InNi4Ge3 (Im-3m), in the Ni4AlGe3 lattice; DFT-PBEsol (remark: without LO-TO splitting); highest zone-center phonon 287 cm-1
Pt5Ni4Cu (P4/mmm); EAM (force field) (remark: without LO-TO splitting); highest zone-center phonon 245 cm-1
Al3CuAs2Se2 (P-4m2); MACE-MPA-0 (machine-learned potential) (remark: without LO-TO splitting); highest zone-center phonon 369 cm-1
TiZn2O4 (Fd-3m); DFT-r2SCAN (remark: without LO-TO splitting); highest zone-center phonon 763 cm-1 [experiment: TiZn2O4 (alloy, Fd-3m): highest zone-centre phonon 721 cm⁻¹ (295 K, polarized Raman)]
Sr3Si4P6 (P2_1/m); DFT-r2SCAN (remark: has imaginary modes; without LO-TO splitting); highest zone-center phonon 514 cm-1
FeGeS (P2_1/c); DFT-r2SCAN (remark: without LO-TO splitting); highest zone-center phonon 419 cm-1
Ni3V2 (I4/mmm); MACE-MPA-0 (machine-learned potential) (remark: without LO-TO splitting); highest zone-center phonon 261 cm-1
MgMoO4·H2O (P-1); DFT-r2SCAN (remark: without LO-TO splitting); highest zone-center phonon 3652 cm-1
AlGaB2N4 (R3m), external pressure of 9 GPa; DFT-r2SCAN (remark: without LO-TO splitting); highest zone-center phonon 1194 cm-1
YAgO (P4/nmm); DFT-r2SCAN (remark: without LO-TO splitting); highest zone-center phonon 546 cm-1
Rh2FeTi3 (P4/mmm), in the Zr3FeRh2 lattice; DFT-PBEsol (remark: without LO-TO splitting); highest zone-center phonon 205 cm-1
AlNi2Ti (P4/mmm); DFT-r2SCAN (remark: without LO-TO splitting); highest zone-center phonon 362 cm-1